Calculated properties

At the r²SCAN level, Sr₂Ni₂As₂N (C2/m) shows a g(E_F) of 0.56 per eV per atom. At the r²SCAN level, YCuS2 (Pnma) shows a S rms displacement from equilibrium along a, ⟨u_a²⟩^(1/2), at 298 K of 0.095 angstrom, an rms vibrational amplitude of S in the b direction at 298 K of 0.093 angstrom and an rms thermal displacement of S atoms parallel to c at 298 K of 0.094 angstrom. According to r2SCAN+rVV10, Ba6As3Br2Cl (P-3m1) has a magnitude of the Cl quadrupole coupling constant of 3.63 MHz and a frequency of the uppermost Cl NQR line of 1.82 MHz. According to r²SCAN, C15 TiCo₂ (Fd3̄m) has an atomic volume of 12.5 A^3/atom. As measured, it has a volume of 12.55 Å³/atom (diffraction). According to r²SCAN, CaMg₂AsP (P3m1) has an average self-force constant of Ca of 66 N/m, an average self-force constant of Mg of 96 N/m, an average self-force constant of As of 120 N/m and an average self-force constant of P of 116 N/m. At the r2SCAN+rVV10 level, PtAsS₄ (C2/m) (at 300 kelvin) (remark: metallic, and in good metals electrons carry most of the heat; the lattice part leaves out scattering by electrons, so may be too high) shows a lattice contribution to the thermal conductivity along a within one grain of size 100 nm of 0.80 W m-1 K-1, a lattice thermal conductivity along the b axis within a single 100 nm grain of 6.8 W m-1 K-1 and a lattice thermal conductivity κ_L of an individual 100 nm crystallite along the c axis of 7.9 W m-1 K-1. According to r2SCAN+rVV10, HfTiGe₂AsTe (P4/nmm) has an atomic volume of 19.5 A^3/atom. According to r²SCAN, ordered Sn₀.₂₅Ge₀.₇₅ (P4̄m2) has a K_0 of 61 GPa.